Computed values

1. MoVLi2O4 in C2/m, (010) slab, thickness t = 4.1 Å: DFT (LDA) (remark: doubtful: it includes the strain energy of another functional's geometry) specific surface energy 2.03 J m⁻²
2. GdO(OH) in Pmn21, compare: structure: PBEsol against the same structure PBEsol energy relative to the lower-energy structure in its trial report 32 meV per atom
3. beta-SnCsBr3: r²SCAN, of the electrons alone refraction index 2.382, linear birefringence 0.124
4. LiSn2As3O12 in Cmm2, element: Sn: r²SCAN+rVV10, harmonic r2SCAN+vdW rms vibrational amplitude of Sn per Cartesian direction at 298 K 0.053 Å
5. VAlO4 in P-1: DFT-PBEsol magnetization M 0.00 μ_B/atom
6. OsAcSi3 in I4mm: phonons alone in r²SCAN, at 300 K electron mean free path λ at room temperature (r2SCAN) 5.9 nm
7. HfSSe in R3m, two-dimensional crystal, layer count 4: SevenNet-l3i5+D3(BJ) (machine-learned potential) cleavage energy E_cl 0.43 J m⁻²
8. P3O4F5 in P1: r²SCAN+D4 ρ 2.41 g/cm³, energy above the convex hull of competing phases 34 meV per atom
9. ScIBr in P2_1/m: r²SCAN+rVV10 atomic volume 31.1 Å³/atom
10. Co2UPa in P2_13: r²SCAN, from the Fermi surface mean plasma frequency 2.38 eV
11. BeB2O4 in C2/c: DFT-HSE06 calculated energy gap 8.59 eV
12. rock-salt MgS, uniaxial [110] strain of -3%: DFT-PBEsol atomic volume 17.1 Å³/atom; vs expt.: unstrained MgS (Fm-3m): volume 17.61 Å³/atom (diffraction)